Simulation summary

formula & space group & theory & remark & result & experiment \\
\hline
Mn$_6$HgTe$_7$ & No. 119 & PBEsol+DMFT & - & maximum long-time d-shell magnetic moment in the paramagnetic phase 4.819 μ_B; maximum short-time (τ = 0) d-shell moment 4.838 μ_B & - \\
Nd$_4$O$_4$Se$_3$ & No. 38 & r²SCAN & 4f levels left out & calculated energy band gap 1.73 eV & optical gap 1.9 eV (roughly, at an unstated temperature, by diffuse reflectance) \\
Pt$_6$Co$_5$Cr & No. 71 & r²SCAN & - & magnitude of the Cr spin magnetic moment with spin-orbit coupling 2.98 μ_B; magnitude of the Co spin magnetic moment with spin-orbit coupling 2.17 μ_B; magnitude of the Pt spin magnetic moment with spin-orbit coupling 0.29 μ_B; net spin moment with SOC 8.78 μB per formula unit & - \\
ordered Cs$_{0.75}$K$_{0.25}$Se & No. 71 & r2SCAN+rVV10 & - & shear modulus μ 7 GPa; tensile modulus 18 GPa & - \\